DFT results

| crystal | symmetry | case | functional | result | expt. |
|---|---|---|---|---|---|
| LaZnAsSe | R-3m | at 300 K | r2SCAN+rVV10 | frequency below which heat is carried (50%) 33 cm-1; frequency below which heat is carried (90%) 78 cm-1 | - |
| monolayer ZrNI stacked on monolayer ZrSe2 | - | - | HSE06 with r2SCAN's spin-orbit shift | calculated lower sheet's gap 1.08 eV; calculated upper sheet's gap 1.17 eV | - |
| junction between In0.5625Ga0.4375As0.875P0.125 and In0.25Al0.75As on a (001) InP substrate | - | - | HSE06 with spin–orbit coupling | electron barrier from the first layer into the second 0.770 eV; hole barrier from the first layer into the second 0.276 eV; calculated first layer's gap 0.707 eV; calculated second layer's gap 1.75 eV | - |
| In15GeIrSi7O40 | P1, #1 | - | r2SCANh | calculated band gap 1.83 eV | - |
| CsMgBr3 | P63/mmc | - | B3LYP | calculated smallest direct gap 5.610 eV | - |
| C3H2KN5O5 | P21/c, #14 | - | r2SCAN with spin–orbit coupling | valence spin splitting 0.00 meV; valence spin splitting coefficient α 0.00 eV Å; conduction spin splitting 0.00 meV; conduction spin splitting coefficient α 0.00 eV Å | - |
| PdPtZn6 | P4/mmm | - | DFT-r2SCAN | shear modulus 42.6 GPa; Young's modulus 116 GPa; Poisson ratio 0.36; density 10.3 g/cm³; hydrostatic bulk modulus 140 GPa; universal anisotropy index 1.9 | - |
| Bi4AgLa2 | P-4m2, #115 | - | r2SCAN+rVV10 | plasma frequency 4.65 eV; rms Fermi velocity 7.61 ×10⁵ m/s; resistivity times mean free path 19.2 ×10⁻¹⁶ Ω m²; lowest plasma frequency 2.28 eV; highest plasma frequency 5.47 eV; resistivity times mean free path along best axis 14.4 ×10⁻¹⁶ Ω m² | - |
| beta-gallium selenide | P63/mmc, #194 | - | r2SCAN+rVV10 | calculated least direct gap slope with log volume 0.99 eV; hydrostatic bulk modulus 26.8 GPa | GaSe (P-6m2): bulk modulus 34 GPa (give or take 2, by compression) |
| K3MnO3 | P21/c | - | DFT-HSE06 | calculated least direct gap 3.15 eV | - |
| Na6Ge2S7 | C2/c, #15 | - | DFT-r2SCAN | bulk modulus 26 GPa | - |
| Ti2ZrTe | Cmcm, #63 | - | DFT-r2SCAN | log moment slope with log volume 1.90; hydrostatic bulk modulus 114 GPa | - |
| NiScB4 | Pbam, #55 | - | DFT-r2SCAN | permittivity at 633 nm (ε1) 4.3; permittivity at 633 nm (ε2) 13 | - |
| BeKP3O9 | P212121, #19 | - | DFT-r2SCAN | shear modulus 29.2 GPa; Young's modulus 69.0 GPa; Poisson ratio 0.18; density 2.44 g/cm³; hydrostatic bulk modulus 36.0 GPa; universal anisotropy index 0.99 | - |
| TlLi2SbBr6 | R-3, #148 | - | r2SCAN+rVV10 | electron mass (in the ab plane) 0.87 m_e; electron mass (along c) 0.66 m_e | - |
| TmIn3(110)/K2Pt(110) interface | - | - | r2SCAN+rVV10 | shortest distance across 2.59 Å; interface dipole 2.15 eV | - |
| Cu2ZnGeSe4 | I-4 | - | HSE06 with spin–orbit coupling | undoped carriers of each sign (600 K) 1e+15 per cm³; undoped carriers of each sign (900 K) 7e+16 per cm³ | - |
| TlSn2P3O12 | R-3c, #167 | - | DFT-r2SCAN | mean Bader charge (Tl) 0.87 e; mean Bader charge (Sn) 2.80 e; mean Bader charge (P) 3.92 e; mean Bader charge (O) -1.52 e | - |
| PdIr3Mg2Si4 | P-4m2, #115 | - | DFT-r2SCAN | states at Fermi level with spin-orbit coupling 0.34 per eV per atom | - |
| Zr3Al | P63/mmc | - | DFT-r2SCAN | unscreened plasma energy of free electrons 2.52 eV; least unscreened plasma energy over polarisations 2.11 eV; lowest plasmon 15.94 eV; sunlight absorbed by an opaque piece 40 %; daylight through a 10 nm film 19 %; width of hyperbolic range 0.00 eV | - |
| MnAs2 | Pnnm, #58 | - | DFT-r2SCAN | states at the Fermi level per eV per atom of its element (Mn 3d) 0.42; states at the Fermi level per eV per atom of its element (As 4s) 0.021; states at the Fermi level per eV per atom of its element (As 4p) 0.21 | - |
| Ga3Se4 | Pnma | - | r2SCAN+rVV10 | density 4.68 g/cm³; energy above competing phases 24 meV/atom; cohesive energy 3.51 eV/atom | - |
| InCa2Cs2Cl7 | I4/mmm, #139 | - | DFT-r2SCAN | r2SCAN gap without the coupling 4.70 eV | - |
| GaHgEr | P63mc, #186 | - | DFT-r2SCAN | density 11.26 g/cm³; energy above competing phases -21 meV/atom; states at Fermi level 0.12 per eV per atom | - |